First-principles data

B4CO4 in I-4, tetragonal, pressurized to 10 GPa; PBEsol+D3; computed minimum vertical band gap: 5.662 eV
SnTe (stannous telluride) in Pnma, orthorhombic; DFT-HSE06 (remark: doubtful); computed minimum vertical band gap: 1.142 eV [observed: SnTe (rock salt, Fm-3m): band gap = 0.18 eV]
Sc2SeTe2 in Cc, monoclinic; DFT-HSE06; computed minimum vertical band gap: 1.343 eV
Cs2PoI6 in I4/m, +4.5% biaxial strain in the (001) plane; DFT-HSE06; computed minimum vertical band gap: 2.308 eV